First-principles data

According to r²SCAN+rVV10 shifted to the HSE06 gap, C14H16N6O2 (space group Cc, #9) has a photon energy at which the direct absorption coefficient reaches 1 μm⁻¹ of 3.58 eV, a calculated absorption edge offset above Eg of 0.01 eV, a photon energy at which the direct absorption coefficient reaches 10 μm⁻¹ of 3.65 eV, an optical absorption coefficient for vertical transitions at a wavelength of 589 nm of 0.00 per μm and an ideal solar cell efficiency η (thickness L = 0.5 μm, direct absorption) of 0.9 %.
In the lab, unstrained AgAlSe2 (chalcopyrite, I-42d) shows a refractive index of 2.47. According to DFT-PBEsol, AgAlSe2 (silver aluminium diselenide) (space group R-3m, #166) (at the lattice parameters of AgAlS2) has a lowest zone-center optical phonon frequency (negative if imaginary) of -36.69 cm⁻¹, an average electronic part of the relative permittivity of 8.728 and an isotropically averaged refractive index n(λ → ∞) of 2.954.
At the DFT (LDA) level, BaSiN2 (space group I-42d, #122) shows an average electronic part of the relative permittivity of 6.229, an isotropically averaged refractive index n(λ → ∞) of 2.496 and a birefringence Δn (ne − no) of -0.109.
At the r²SCAN+rVV10 level, BaAl2SnS6 (space group C2/c) (at 600 K) shows a κ_lat of 1.1 W/m·K, a lattice thermal conductivity without isotope scattering of 1.1 W/m·K, a lattice thermal conductivity of a polycrystal with 100 nm grains of 0.90 W/m·K, a lattice thermal diffusivity (D_lat) of 0.66 mm²/s, a heat capacity at constant volume (Cv) of 1.70 MJ/(m³ K) and a mode-heat-capacity-weighted average anharmonic linewidth as a percentage of frequency of 4.6.
When Rb3GePSe7 (P-1) is measured, the volume is 32.03 Å³/atom (293 K, diffraction). According to r²SCAN+rVV10, Rb3GePSe7 (space group P-1, #2) has an atomic volume of 31.6 Å³ per atom.
At the r²SCAN+rVV10 level, SiS2 (silicon(IV) sulfide) (space group C2, #5) shows an average Bader charge of Si of 2.67 e and an average Bader charge of S of -1.33 e.
According to DFT-r2SCAN, Zn2PtO4 (space group P4_322, #95) (at a temperature of 300 K) has a grain-interior phonon thermal conductivity parallel to a at 100 nm grain size of 6.2 W/m·K, a b-axis κph within one 100 nm crystallite of 6.2 W/m·K and a lattice contribution to the thermal conductivity along c within one grain of size 100 nm of 7.2 W/m·K.
According to r²SCAN with spin–orbit coupling, electrons as charge carriers in SrTiF6 (strontium fluorotitanate) (space group Fm-3m, #225) (remark: The electrons are so heavy that they may hop rather than move in bands, which the calculation assumes) has a maximum PF/τ at 300 K of 14 ×10¹⁰ W/(m K² s), a maximum PF/τ at 600 K of 9.9 ×10¹⁰ W/(m K² s) and a maximum PF/τ at 900 K of 7.0 ×10¹⁰ W/(m K² s).
According to DFT-r2SCAN, a Li4P2O8·4H2O(100) slab (space group P2_1/c, #14) (outermost layer H, subsurface LiO, from the bulk band edges) has a valence band maximum below the vacuum level of 6.03 eV.
In experiments on Ta3I7 (Cmce), the density is 6.85 g/cm³. According to r²SCAN+rVV10, Ta3I7 (space group Cmce) has a convex hull distance ΔE_hull of 0.0 meV/atom, an E_coh of 4.07 eV atom⁻¹, a calculated density of 6.84 g/cm^3 and a formation energy with SOC of -0.536 eV atom⁻¹.
According to DFT-r2SCAN, Sc2Pt4GaSi3 (space group P-4m2, #115) has a plasma energy of 4.10 eV, a root-mean-square Fermi velocity of 4.70 ×10⁵ m/s, a ρ0λ product of 14.9 ×10⁻¹⁶ Ω m², a min. plasma freq. of 4.10 eV, a plasma frequency along the direction where it is highest of 4.12 eV and a figure of merit ρλ along the optimal transport axis of 14.3 ×10⁻¹⁶ Ω m².
According to HISS, Ba2Au4InSi3 (space group P-4m2, #115) has an atomic volume of 22.2 Å³ per atom.
According to DFT-r2SCAN, Ca3Mg7Zn4 (space group C2/m, #12) has an unscreened Drude plasma energy of 4.83 eV, a minimum Drude plasma frequency over polarization directions of 3.94 eV, an energy of the lowest-lying plasmon of 10.93 eV, a plasmonic figure of merit −ε′/ε″ at 633 nm of 1.7, a solar absorptance at zero transmittance of 21 % and a visible light transmittance of a 10 nm film of 36 %.
According to DFT-PBEsol, ScInN2 (space group R-3m, #166) has a C13 of 99.98 GPa, a C33 of 374.3 GPa, a C44 of 103.7 GPa, a ν_VRH of 0.243, a polycrystalline longitudinal sound velocity of 7.372 km s⁻¹ and a speed of sound (shear waves, polycrystal) of 4.293 km s⁻¹.
At the r²SCAN+rVV10 shifted to the HSE06 gap level, RbAgUS3 (space group Cmcm, #63) shows a calculated absorption edge offset above Eg of 0.17 eV, a photon energy at which the direct absorption coefficient reaches 10 μm⁻¹ of 2.85 eV, an optical absorption coefficient for vertical transitions at a wavelength of 589 nm of 0.00 per μm and an ideal solar cell efficiency η (thickness L = 0.5 μm, direct absorption) of 10.4 %.
At the r²SCAN+rVV10 with HSE06 band edges level, cubic sodium chloride (100) on an orthorhombic CsCuO (010) substrate shows a valence band discontinuity ΔEv (positive if higher in the film) of -3.45 eV and a conduction band discontinuity ΔEc (positive if higher in the film) of 1.05 eV.
According to DFT-r2SCAN, VW2S4 (space group C2/m, #12) has a lowest zone-center optical phonon frequency (negative if imaginary) of 141.9 cm⁻¹.
According to r²SCAN with HSE06 band edges, the Ti vacancy in Ti3GeO8 (space group C222, #21) (4k site at (0.25, 0.25, 0.75)) has a number of unpaired electrons (q = +2) of 0.00, a number of unpaired electrons (q = +1) of 1, a number of unpaired electrons (q = 0) of 2 and a number of unpaired electrons (q = -4) of 0.00.
According to DFT-r2SCAN, HfPdSi (space group Pnma, #62) has an ε1 at 633 nm of 6.9 and an imaginary permittivity ε″ at 633 nm of 27.
According to r²SCAN+rVV10, HfZr2S6 (space group C2/m, #12) has a √⟨u_a²⟩ of Hf at 298 K of 0.109 Å, a b-axis RMS displacement of Hf at 298 K of 0.076 Å, a root mean square atomic displacement (Hf, ∥ c, 298 K) of 0.098 Å, a √⟨u_a²⟩ of Zr at 298 K of 0.117 Å, a b-axis RMS displacement of Zr at 298 K of 0.076 Å and a root mean square atomic displacement (Zr, ∥ c, 298 K) of 0.106 Å.
According to r²SCAN+rVV10, TaTe3 (space group P2_1/m, #11) has an elastic tensor component C44 of 22.6 GPa, an elastic tensor component C55 of 9.4 GPa, an elastic tensor component C66 of 14.5 GPa, an elastic tensor component C15 of 6.4 GPa, an elastic tensor component C25 of -0.2 GPa and an elastic tensor component C35 of 0.8 GPa.
According to PBEsol+DMFT at 600 K with a fixed double counting, TiV2Mn4Ga (space group I4/mmm) (double counting: fixed, kelvin: 600) has a magnetic-ion PDOS normalized to the total DOS at the poorer DMFT gap edge (0 when the gap is absent or determined by a wide band) of 0.00 %.
According to PBEsol+DMFT, CoNi (space group P4/nmm, #129) (2:2 superlattice) has a long-time d-shell moment in the paramagnet (maximum over sites) of 0.848 μ_B, a maximum equal-time d-shell moment of 1.629 μ_B and a quasiparticle mass enhancement factor m*/mb of 2.235.
At the r²SCAN with HSE06 band edges level, crystalline TaN on amorphous Al2O3 with 4.5 O/nm² between them (remark: a learned potential made the glass; doubtful) shows a hole injection barrier of 2.826 eV.
At the r²SCAN with spin–orbit coupling level, CaCu(CO3)2 (space group P-1, #2) shows a magnetic polarization J (spin only) of 0.11 T.
At the DFT-r2SCAN level, Cu2RhF6 (space group Pnnm, #58) shows an elastic tensor component C11 of 40.9 GPa, an elastic tensor component C12 of 28.3 GPa, an elastic tensor component C13 of 51.4 GPa, an elastic tensor component C22 of 87.5 GPa, an elastic tensor component C23 of 49.1 GPa and an elastic tensor component C33 of 137 GPa.
At the r²SCAN+U level, MgMnInO4 (space group P4122) shows an average Bader charge of Mg of 1.75 e, an average Bader charge of Mn of 1.84 e, an average Bader charge of In of 1.86 e and an average Bader charge of O of -1.36 e.
At the DFT-r2SCAN level, NbCoGa (space group P-62m, #189) shows a Vzz(Nb) of -7.09 ×10²¹ V/m², a Nb-site field-gradient asymmetry parameter of 0.90, a magnitude of e²qQ/h at the Nb site of 54.9 MHz, a frequency of the uppermost Nb NQR line of 8.52 MHz, a Vzz(Ga) of 5.73 ×10²¹ V/m² and a Ga-site field-gradient asymmetry parameter of 0.26.
At the r²SCAN and r²SCAN+rVV10 level, SrCaAs2 (space group P-62m, #189) shows a refractive index for light polarized perpendicular to the c axis of 2.489 and a refractive index nc (E ∥ c) of 3.281.
According to r²SCAN+rVV10, Sc3AsTe3 (space group P6_3/m, #176) (at a temperature of 600 K) has a median speed of heat-carrying phonons along the lowest-κ direction of 1.5 km s⁻¹ and a median τ of heat-carrying phonons along the direction of lowest κ of 13 ps.
At the r²SCAN with spin–orbit coupling level, CrPd6Te2 (space group I4mm, #107) shows a magnetic anisotropy energy density of 1.15 MJ/m³ and an anisotropy energy E_ani of 1.2 meV per magnetic atom.
According to r²SCAN+rVV10, Pd3V2S8 (space group P-3m1) (at 300 K) has a percentage ratio of third-order to harmonic forces under classical thermal sampling of 18, a 100 × τ_4ph⁻¹/τ_total⁻¹ for heat-carrying modes of 10 and a percent of lattice heat conduction due to interband phonon tunneling of 3.